DFT results

formula  symmetry  system  functional  remark  result  experiment
Ag2TcCl6  R-3  -  r²SCAN+rVV10  -  volumetric mass density 4.33 g/cm³; formation energy ΔEcp relative to the most competing phases -30 meV atom⁻¹; E_coh per atom 3.22 eV/atom  -
antiperovskite Sr3NSb  Pm-3m  -  PBEsol on HSE06 bands+SOC  -  directionally averaged electron mobility at 300 K 142.4 cm²/Vs; directionally averaged electron mobility in the plane of the applied strain at T = 300 K 142.4 cm²/Vs; μe,⊥(300 K) along the strain-plane normal 142.4 cm²/Vs; μh (300 K, directional average) 148.0 cm²/Vs; average μh in the strain plane at 300 K 148.0 cm²/Vs; out-of-plane hole mobility at 300 K (normal to the strain plane) 148.0 cm²/Vs  -
NiTcO3  R3c  -  r²SCAN+U fit to orders, Monte Carlo  -  Néel temperature from energy mapping 394 K  -
zinc-blende AlP  F-43m  +1% biaxial strain in the (001) plane  PET-MAD-S 1.6 (machine-learned potential)  -  direction-averaged lattice contribution to the thermal conductivity at 300 K 110.9 W/m-K; lattice thermal conductivity κ⊥ (normal to c) at 300 K 111.2 W/m-K; κL along the c axis at 300 K 110.2 W/m-K; average κL at 300 K (isotopically pure) 110.9 W/m-K  unstrained AlP (cubic, F-43m): thermal conductivity 92 W/(m K); unstrained AlP (zincblende, F-43m): thermal conductivity 0.9 W/(cm K), thermal conductivity 90 W/(m K) (298 K)
defect complex in GaN formed by adding 1 F, 1 N and 1 Si and removing 1 Ga (structure 006474)  -  -  Ours   (PBEsol)  -  energy difference ΔE with respect to the starting configuration -0.57 eV  -
CuBr grown at 100 °C (anion share 0.69) with Li at a doping level of 10^16 cm⁻³  -  -  VASP (PBEsol with hybrid band edges)  -  log₁₀(p/cm⁻³) 14.78; acceptor level measured from the valence-band edge 0.238 eV; base-10 logarithm of the compensating charge per cubic centimeter 18.42; chemical potential excess over saturation -0.434 eV  -
4H-SiC, doped with 10^20.4 cm⁻³ Al, grown at 2200 °C with anion share 1 and 10^−1 bar of hydrogen, annealed at 1200 °C  -  -  Ours   (r²SCAN)  hydrogen from H2 or its compound with the anion, whichever gives it the lower chemical potential; in holes, at the solubility limit  log10 of the maximum achievable doping in cm⁻³ 20.65  -
CeNi4Hg  F-43m  -  r²SCAN  -  volumetric mass density 11.05 g/cm³; formation energy ΔEcp relative to the most competing phases 0 meV atom⁻¹; E_coh per atom 4.14 eV/atom; DOS at the Fermi level 0.40 per eV per atom  -
Nb2CuC  P63/mmc  -  r²SCAN  -  volumetric mass density 7.77 g/cm³; formation energy ΔEcp relative to the most competing phases 197 meV atom⁻¹; DOS at the Fermi level 0.64 per eV per atom  -
Be2As2Te  P2221  -  HSE06  -  calculated min. direct gap 2.22 eV  -
SnGeSi4  I-4m2  +4.5% biaxial strain in the (001) plane  PBEsol  -  volume per atom 23.7 Å^3/atom  -
zinc-blende GaP  F-43m  -  PBEsol  -  lattice parameter along the a axis 5.437 Å; volumetric mass density 4.161 g/cm³; average nearest-neighbor distance ⟨dNN⟩ 2.354 Å; average bond length from P to its 4 closest atoms 2.354 Å  a = 5.45 Å (zincblende, table headed low temperature), density 4.1297 g/cm³ (single crystal, 300 K)
TiP-type ZrAs  -  +2% biaxial strain in the (0001) plane  PBEsol  -  relative change in the (0001) interplanar spacing -1.812 %  -
hexagonal HfB2  -  -  PBEsol  -  c33 478.1 GPa; c44 278.5 GPa; Γ-point frequency of the computational cell's topmost phonon branch 818.5 cm⁻¹; νH 0.135; polycrystalline longitudinal sound velocity 7.312 km s⁻¹; transverse sound velocity vt of the polycrystalline aggregate 4.750 km s⁻¹  Poisson's ratio 0.12 (polycrystal)
Ti2HfCN2  P3m1  -  PET-OMat-S (machine-learned potential)  -  lowest zone-center optical phonon frequency (negative if imaginary) 131.8 cm⁻¹  -
cubic antiperovskite Ca3NSb  -  -  PBEsol  -  lattice parameter along the a axis 4.811 Å; volumetric mass density 3.818 g/cm³; average nearest-neighbor distance ⟨dNN⟩ 2.605 Å; average bond length from Ca to its 2 closest atoms 2.405 Å  a = 4.854 Å (cubic antiperovskite)
rh-In2O3  -  -  PBE  doubtful  static relative permittivity 13.7  -
LiHF2  R-3m  -  vdW-DF-cx  -  net spin moment 0.00 Bohr magnetons per atom  -
ScCuBeP2  P3m1  -  PBEsol  -  ρ(300 K) for 8 nm × 8 nm wire 147.9 μΩ cm  -
B19 AuCd  Pmma  -  PBEsol  -  transverse sound velocity vt of the polycrystalline aggregate 1.260 km s⁻¹; Debye characteristic temperature from elastic data 161.5 K  -
K2PtBr4  P4/mmm  -  an independent-particle absorption spectrum (r²SCAN+rVV10, shifted to HSE06's gap)  -  optical birefringence at 589 nm 0.247; refractive index at 589 nm 1.87; calculated absorption onset offset E_onset − Eg 1.70 eV  -
InGaSSe  -  ultrathin sheet, -0.5% biaxial strain in its plane  PBEsol  -  harmonic average of the effective mass of holes over crystal directions 0.272 m₀; energy relative to the unstrained structure 0.521 meV atom⁻¹; mean in-plane stress (σxx + σyy)/2 (negative in compression) -0.429 N/m  -
Na2MgGeS4  Pc  -  r²SCAN+rVV10  -  hydrostatic piezoelectric coefficient dh 30.0 pC/N; maximum shear piezoelectric coefficient 38.9 pC/N; max. thickness-shear k² 21.5 %  -
Ba2ZnPN  C2/m  (11-1)-oriented surface  r²SCAN+rVV10  -  E_surf 0.59 J m-2  -
Sc3Fe4AlGe  I212121  -  r²SCAN  -  volume per atom 15.5 Å^3/atom  -
TcSe2O6  Imm2  -  r²SCAN+rVV10  -  largest local moment 1.27 Bohr magnetons; spontaneous magnetization 0.00 T; energy gain of the FM state over the most stable alternative spin configuration -316 meV per magnetic atom  -
2H-CuGaO2  P63/mmc  -  MACE-MPA-0 (machine-learned potential)  -  formation energy per atom -1.47 eV/atom  -
ilmenite-type NiMnO3  R-3  -  r²SCAN+rVV10  -  volumetric mass density 5.83 g/cm³; formation energy ΔEcp relative to the most competing phases -59 meV atom⁻¹; E_coh per atom 5.19 eV/atom  -
P  -  ultrathin sheet  HSE06@PBE  -  IP 6.63 eV  -
LiAc2O2(PO4)  P2/c  -  r²SCAN+rVV10  -  net spin moment 0.00 Bohr magnetons per atom  -
MgCuAu8  P4/m  -  r²SCAN  -  net spin moment 0.00 Bohr magnetons per atom  -
LiTcN2  P63/mmc  -  r²SCAN  -  net spin moment 0.00 Bohr magnetons per atom  -